First-principles data

At the r2SCAN level, F_O in YbRbO₂ (space group R-3m, no. 166) (1/14 substitution) (remark: doubtful) shows an electronic DOS in a window of about ±0.4 eV centered on the Fermi energy of 2.473 states/eV per atom. At the TASK level, TiTa₂HfO₈ (space group P2/m, no. 10) shows an electronic DOS in a window of about ±0.4 eV centered on the Fermi energy of 0.239 states/eV per atom, a spin polarization near the Fermi level of 96.95 % and a largest atomic spin magnetic moment of 0.994 Bohr magnetons. According to r2SCAN, Al₃Y₉SO₂ (space group P-3m1, no. 164) has an electronic DOS in a window of about ±0.4 eV centered on the Fermi energy of 0.614 states/eV per atom. At the HSE06 level, a neutral Cu-on-Au antisite in LaAuCu4 (space group F-43m) (24-atom cell) shows an electronic DOS in a window of about ±0.4 eV centered on the Fermi energy of 0.374 states/eV per atom. At the vdW-DF-C09 level, W₄HfSe₁₀ (space group P-3m1, no. 164) shows an electronic DOS in a window of about ±0.4 eV centered on the Fermi energy of 0.464 states/eV per atom. According to HSE12s, BiAu₂AgBa₄ (space group R3m, no. 160) (R3m atomic arrangement with 75% mixed pairs) has an electronic DOS in a window of about ±0.4 eV centered on the Fermi energy of 0.534 states/eV per atom. At the optB86b-vdW level, Pb_Bi in BiAgYb (space group P6₃mc, no. 186) (1/12 substitution) (remark: doubtful) shows an electronic DOS in a window of about ±0.4 eV centered on the Fermi energy of 0.123 states/eV per atom. According to BEEF-vdW, Ni₅V₃ (space group Pbam, no. 55) has an electronic DOS in a window of about ±0.4 eV centered on the Fermi energy of 1.070 states/eV per atom. According to PBEsol, Al₃W (space group Pmm2, no. 25) has an electronic DOS in a window of about ±0.4 eV centered on the Fermi energy of 0.344 states/eV per atom. According to optB88-vdW, spinel MgV2O4 (space group Fd-3m) (+3% biaxial strain in the (001) plane, other dimensions held) (remark: not the ground state) has an electronic DOS in a window of about ±0.4 eV centered on the Fermi energy of 0.635 states/eV per atom, a spin polarization near the Fermi level of 89.48 % and a largest atomic spin magnetic moment of 1.814 Bohr magnetons. Experiment gives MgV2O4 (Fd-3m) an ordered moment of 0.47 μB (for V, the component along c, at a low temperature, by neutron diffraction, on a single crystal). At the HSE06 level, B₂Al₄N₃As₃ (space group P3m1, no. 156) shows an electronic DOS in a window of about ±0.4 eV centered on the Fermi energy of 0.149 states/eV per atom. At the HISS level, Mo₅VTa₆C₂N₆ (space group Cm, no. 8) (dopants on nearby sites) shows an electronic DOS in a window of about ±0.4 eV centered on the Fermi energy of 0.315 states/eV per atom.